{"formula": "AgCuPd2", "sg": "P4/mmm, no. 123", "xc": "r2SCAN meta-GGA", "plasma frequency ωp [eV]": 6.50, "r.m.s. Fermi speed [×10⁵ m/s]": 7.34, "resistivity–mean free path product (ρλ) [×10⁻¹⁶ Ω m²]": 9.45, "smallest intraband plasma frequency [eV]": 5.98, "maximum Drude plasma frequency [eV]": 6.74, "resistivity × MFP along the best axis [×10⁻¹⁶ Ω m²]": 8.27}
{"formula": "SiBN glass (atomic ratio Si:B:N = 46:5:49, 2.811 g/cc)", "xc": "r2SCAN+rVV10", "remark": "a learned potential made the glass", "ε∞": 5.78, "zero-frequency dielectric constant": 10.5}
{"formula": "Ge2LaPtZn", "sg": "I-4m2, no. 119", "xc": "r2SCAN meta-GGA", "real part of the relative permittivity at 633 nm": 2.0, "ε″(633 nm)": 18}
{"formula": "Cu2NbO3", "sg": "P2/c", "xc": "r2SCAN meta-GGA", "calculated density [g/cm^3]": 6.21, "decomposition energy ΔEd (compound minus competing phases) [meV per atom]": 50, "E_coh per atom [eV atom⁻¹]": 5.55, "Fermi-level density of states [per eV per atom]": 0.15}
{"formula": "F7FeRe", "sg": "P-1, no. 2", "xc": "HSE06+D3", "maximum local magnetic moment [Bohr magnetons]": 4.09, "magnetization [T]": 0.00, "ferromagnetic stabilization energy relative to the lowest competing magnetic order [meV per magnetic atom]": -92}
{"formula": "CaPdSb2O6", "sg": "R3", "xc": "WC", "volume [A^3/atom]": 13.8}
{"formula": "germanium disulfide", "sg": "P3_121, no. 152", "xc": "HSE06 hybrid DFT", "volume [A^3/atom]": 23.6, "experimental value": "GeS2 (I-42d): volume = 22.88 Å³/atom (diffraction)"}
{"formula": "tungsten oxytetrachloride", "sg": "I4, no. 79", "xc": "r2SCAN and r2SCAN+rVV10", "ε∞": 4.14, "ε_ionic": 1.85, "n": 2.04, "double refraction": 0.103, "reflectance R (hν < Eg)": 0.116, "electronic polarizability αe [Å³ per formula unit]": 16.9}
{"formula": "Cl2Cs2F4Hf", "sg": "C2/m, no. 12", "xc": "TM", "remark": "doubtful: it relaxed to a cell whose proportions differ from the given one's by over 8%", "directionally averaged hole effective mass (harmonic mean) [m0]": 2.113}
{"formula": "F4NaYb", "sg": "P1, no. 1", "xc": "r2SCAN meta-GGA", "distance to the convex hull [meV per atom]": 5, "E_coh per atom [eV atom⁻¹]": 4.88, "calculated density [g/cm^3]": 6.46, "E_form (SOC) [eV atom⁻¹]": -3.794, "experimental value": "F4NaYb (alloy, P-6): formation enthalpy = -2253 kJ/mol (298 K, oxide melt solution calorimetry)"}
{"formula": "scandium tungstate", "sg": "Pbcn, no. 60", "case": "small electron polaron", "xc": "r2SCAN meta-GGA", "polaron self-trapping energy [eV]": 0.54, "level depth from the CBM (E_CBM − E) [eV]": 1.84, "distortion energy E_dist [eV]": 1.30, "migration barrier [eV]": 0.22}
{"formula": "GeLi2Te3", "sg": "Cc, no. 9", "xc": "HSE06 hybrid DFT", "calculated direct gap Eg^dir [eV]": 1.37}
{"formula": "Rb2AgInAs2", "sg": "Ibam", "xc": "r2SCAN+rVV10", "distance to the convex hull [meV per atom]": 28, "E_coh per atom [eV atom⁻¹]": 2.73, "calculated density [g/cm^3]": 5.28}
{"formula": "CaCo2GaSi", "sg": "I4mm, no. 107", "xc": "r2SCAN meta-GGA", "volume [A^3/atom]": 15.6}
{"formula": "AgCuO4Rh2", "sg": "R-3m, no. 166", "xc": "r2SCAN+U", "magnetic moment [μB per atom]": 0.00}
{"formula": "BaCu4S3(011) (Cmcm)/RbLuS2(10-14) (R-3m) heterointerface", "xc": "r2SCAN+rVV10 with HSE06 band edges", "valence band offset ΔEv (positive if lower in RbLuS2) [eV]": 0.76, "conduction band offset ΔEc (positive if lower in RbLuS2) [eV]": -1.61}